Ti2Ru3Al (space group Cmmm) by HSE06 => computed bandgap 0.00 eV
yttrium rhodium carbide YRhC2 (space group Amm2, orthorhombic), +2% uniaxial strain along [010] by r2SCAN+D3(BJ)-ATM+SOC => computed bandgap 0.00 eV
TbZnPO (space group R-3m, rhombohedral) by HSE06 (remark: 4f levels left out) => computed bandgap 2.03 eV
ScGaAl2N4 (space group Pmm2), -1% biaxial strain in the (001) plane by HSE06 => computed bandgap 3.78 eV
strontium silver zinc fluoride Sr2AgZnF8 (space group P-1, triclinic) by HSE06 => computed bandgap 3.06 eV
B2 PdCu (space group Pm-3m) by OFR2 => computed bandgap 0.00 eV; vs expt.: band gap = 0 eV (metallic, no gap)
MgPd9Sb2 (space group P4/mmm) by r2SCAN => computed bandgap 0.00 eV
FrICl6 (space group R-3m, rhombohedral) by HSE06 => computed bandgap 2.85 eV
C3H8N10O4 (space group P-1, triclinic) by HSE06 => computed bandgap 3.05 eV
ZrxRu1−xO2 (x = 0.938) (space group P2_1/c, monoclinic), random solid solution by HSE06 => computed bandgap 2.31 eV
calcium lanthanum silicide CaLaSi2 (space group Cmcm, orthorhombic), on the lattice of BaLaSi2 by HSE06 => computed bandgap 0.00 eV
Ra2SrTi3O9 (space group Cmm2) by r2SCAN => computed bandgap 2.25 eV
hafnium vanadium phosphide HfVP (space group P-62m, hexagonal) by HSE06 => computed bandgap 0.00 eV
copper cadmium vanadium oxide CuCd2V2O8 (space group P-1, triclinic) by HSE06 => computed bandgap 3.59 eV
V2CGe (space group R3m), (11-20) surface, 5.9 Å film by r2SCAN => computed bandgap 0.00 eV; vs expt.: bulk V2CGe (MAX phase, P63/mmc): band gap = 0 eV (a metal, no gap)
C16H32CoN2O16P4 (space group P-1, triclinic) by r2SCAN+rVV10 => computed bandgap 1.98 eV